Simulation summary

triclinic C30H28B2N2O4 (space group P-1)
functional: r²SCAN+rVV10
gap slope with pressure: -82.0 meV/GPa
theoretical gap slope with log volume: 0.99 eV
theoretical least direct gap slope with log volume: 0.90 eV
hydrostatic bulk modulus: 12.1 GPa

tetragonal CaZr2Ir2 (space group I4/mmm)
functional: rev-vdW-DF2
energy of formation: -0.66 eV per atom

LaFe (space group R-3m)
functional: r²SCAN+rVV10
unscreened plasma energy of free electrons: 2.25 eV
least unscreened plasma energy over polarisations: 1.75 eV
lowest plasmon: 9.93 eV
plasmonic quality −ε1/ε2 at 633 nm: 0.08
sunlight absorbed by an opaque piece: 40 %
daylight through a 10 nm film: 20 %

zinc-blende BeSe, hole transport
functional: HSE06 + spin-orbit coupling
highest power factor over relaxation time (300 K): 7.0 ×10¹⁰ W/(m K² s)
highest power factor over relaxation time (600 K): 24 ×10¹⁰ W/(m K² s)
highest power factor over relaxation time (900 K): 51 ×10¹⁰ W/(m K² s)

orthorhombic YMgZn5 (space group Pnma)
functional: r²SCAN
field gradient Vzz (Y): 0.80 ×10²¹ V/m²
field gradient's asymmetry (Y): 0.12
field gradient Vzz (Mg): -0.32 ×10²¹ V/m²
field gradient's asymmetry (Mg): 0.42
quadrupole coupling size (Mg): 1.52 MHz
highest NQR line (Mg): 0.442 MHz

BaIn2P2 (space group P63/mmc)
functional: r²SCAN+rVV10
theoretical least direct gap slope with log volume: -5.36 eV
hydrostatic bulk modulus: 55.5 GPa

orthorhombic Y4PdSi3 (space group Pmm2)
functional: r²SCAN
states at the Fermi level: 0.52 per eV per atom

triclinic C9H12N2O3 (space group P-1)
functional: r²SCAN+rVV10
shear modulus: 6.5 GPa
Young's modulus: 16.9 GPa
Poisson ratio: 0.31
density: 1.49 g/cm³
hydrostatic bulk modulus: 14.2 GPa
universal anisotropy index: 2.1

monoclinic RbNaGe2H6 (space group Pm)
functional: r²SCAN+D3(BJ)
remark: doubtful: it includes the strain energy of another functional's geometry
energy of formation: -0.13 eV per atom

triclinic La5Co2Au2 (space group P-1)
functional: r²SCAN
sizes of spin moments (with spin-orbit coupling, Co): 1.35 μB

monoclinic Fr2Ga2P2O (space group C2/m)
functional: TM
theoretical band gap: 1.31 eV

monoclinic Pd5Pt5In2 (space group C2/m)
functional: r²SCAN
field gradient Vzz (In): -1.93 ×10²¹ V/m²
field gradient's asymmetry (In): 0.01
quadrupole coupling size (In): 36.0 MHz
highest NQR line (In): 6.00 MHz

rhombohedral InTi2(PO4)3 (space group R-3c)
functional: r²SCAN+U
mean Bader charge (In): 0.94 e
mean Bader charge (Ti): 2.52 e
mean Bader charge (P): 3.91 e
mean Bader charge (O): -1.48 e

triclinic C20H13Br2P (space group P-1)
functional: PET-OMat-S+D3(BJ) (machine-learned potential)
volume: 11.5 Å³ per atom
observed: volume = 11.92 Å³/atom (170 K, diffraction)

cubic Ba4YCu3O9 (space group Pm-3n)
functional: r²SCAN
plasma frequency: 2.84 eV
rms Fermi velocity: 7.08 ×10⁵ m/s
resistivity times mean free path: 43.3 ×10⁻¹⁶ Ω m²

hexagonal BaCeN2 (space group P63/mmc), neutral cerium antisite on the barium site, supercell of 32 atoms
functional: GGA-PBEsol
mean outward shift of the defect site's first shell of neighbours: -0.340 Å
largest shift of a host atom: 0.340 Å

tetragonal BiMg30FeO32 (space group P4/mmm)
functional: r²SCAN+U
energy above hull: 92 meV/atom
density: 4.05 g/cm³
formation energy with spin-orbit coupling: -2.843 eV/atom

Cs2HOCl, (010) film, about 9 Å thick (on the ordered crystal's own axes), with Rb for the outermost Cs
functional: HISS
theoretical smallest direct gap: 5.376 eV

Sr2BiSbO6 (space group R-3)
functional: BEEF-vdW
energy of formation: -2.13 eV per atom

tetragonal Pd2PtSn (space group P4/mmm)
functional: r²SCAN
volume: 16.1 Å³ per atom

Ca2AgSi3 (space group Fmmm), (111) surface
functional: RPBE
remark: on (111), next to Ca and Si
energy of N2's fragments side by side in RPBE: 0.32 eV

tetragonal CrNi14Cu (space group P4/mmm)
functional: r²SCAN
plasma frequency: 4.42 eV
rms Fermi velocity: 2.68 ×10⁵ m/s
resistivity times mean free path: 8.74 ×10⁻¹⁶ Ω m²
lowest plasma frequency: 3.90 eV
highest plasma frequency: 4.66 eV
resistivity times mean free path along best axis: 8.21 ×10⁻¹⁶ Ω m²

monoclinic AlTe2 (space group C2/m)
functional: r²SCAN+rVV10
mean Bader basin volume (Al): 8.7 Å³
mean Bader basin volume (Te): 41.4 Å³

Ba3Mo2O9 (space group R-3c), neutral Ba vacancy, Ba-rich
functional: r²SCAN
change of net moment: 0.0 μB